Computed values

Task: estimate the revTPSS result for TiNi2Sn (space group Fm-3m).
Answer: volume 13.8 Å³/atom
Experimentally, it has a volume of 14.11 Å³/atom (diffraction).

Task: estimate the GGA-PBE result for CoSr2O3F (space group P4/nmm, tetragonal).
Answer: volume 13.9 Å³/atom

Q: What does PET-MAD-S 1.6 (machine-learned potential) give for zinc blende AlAs (space group F-43m, cubic) (under uniaxial strain of +0.5% in the [001] direction)?
A: The volume is 23.0 Å³/atom.
In experiments on unstrained AlAs (F-43m), the volume is 22.67 Å³/atom (diffraction).

Task: estimate the MEAM (force field) result for Al (space group Fm-3m) (+1% biaxial strain in the (110) plane).
Answer: volume 16.7 Å³/atom
Experimentally, unstrained Al (Fm-3m) has a volume of 16.60 Å³/atom (diffraction).

Task: estimate the rev-vdW-DF2 result for KCuO (potassium copper oxide) (space group Cmcm, orthorhombic).
Answer: volume 21.4 Å³/atom
In the lab, KCuO (I-4m2) shows a volume of 19.82 Å³/atom (diffraction).

Q: What does DFT-LDA give for AgCo2Al6 intermetallic (space group P4/mmm, tetragonal) (4 GPa)?
A: The volume is 15.0 Å³/atom.

Task: estimate the r²SCAN result for TbPdIn (space group P-62m).
Answer: volume 21.8 Å³/atom

Task: estimate the r²SCAN result for Fe2La2O3S2 (space group I4/mmm, tetragonal).
Answer: volume 16.2 Å³/atom

Q: What does PBE+U give for Zn2STe (space group R3m, rhombohedral)?
A: The volume is 24.4 Å³/atom.

Task: estimate the r²SCAN result for Pt2InSe3 (platinum indium selenide) (space group P-3m1, trigonal).
Answer: volume 21.7 Å³/atom

Q: What does MACE-MPA-0 (machine-learned potential) give for Li2PdO2 (lithium palladium oxide) (space group Immm, orthorhombic) (under uniaxial strain of -2.25% in the [010] direction)?
A: The volume is 10.7 Å³/atom.
In experiments on unstrained Li2PdO2 (Immm), the volume is 10.41 Å³/atom (diffraction).

Task: estimate the r²SCAN result for CaSbO2I (space group Cmmm, orthorhombic).
Answer: volume 20.7 Å³/atom

Q: What does r2SCAN+D4 give for Si6IBr (space group P2/m)?
A: The volume is 24.3 Å³/atom.

Q: What does r²SCAN give for body-centered cubic Ta?
A: The volume is 18.0 Å³/atom.
Experimentally, it has a volume of 18.01 Å³/atom (diffraction).

Task: estimate the r2SCAN+rVV10 result for BaAuAs (barium gold arsenide) (space group Cmcm, orthorhombic).
Answer: volume 28.8 Å³/atom

Q: What does r²SCAN give for SnHf2N MAX phase?
A: The volume is 16.6 Å³/atom.

Q: What does GGA-PBEsol give for rock-salt ZnTe (space group Fm-3m)?
A: The volume is 22.6 Å³/atom.
In the lab, ZnTe (F-43m) shows a volume of 28.22 Å³/atom (diffraction).

Task: estimate the r²SCAN result for YNbSi (yttrium niobium silicide) (space group I4/mmm, tetragonal).
Answer: volume 20.7 Å³/atom

Task: estimate the GGA-PBE result for TiCoSi (titanium cobalt silicide) (space group P-62m, hexagonal) (-1.2% (11-20) biaxial strain).
Answer: volume 12.8 Å³/atom

Task: estimate the r²SCAN result for La2Rh3 (space group Cmce).
Answer: volume 21.3 Å³/atom

Q: What does r2SCAN+rVV10 give for InGa2Al2Sb5 (space group R3m)?
A: The volume is 30.0 Å³/atom.

Task: estimate the GFN1-xTB (tight binding) result for zinc blende GaAs (space group F-43m, cubic) (4 GPa).
Answer: volume 22.6 Å³/atom
As measured, GaAs (F-43m) at ambient pressure has a volume of 22.59 Å³/atom (diffraction).

Task: estimate the GGA-PBE result for ScCoC2 (scandium cobalt carbide) (space group P4/nmm, tetragonal).
Answer: volume 10.2 Å³/atom

Task: estimate the r²SCAN result for Ti2MoBi intermetallic (space group I4/mmm, tetragonal).
Answer: volume 21.2 Å³/atom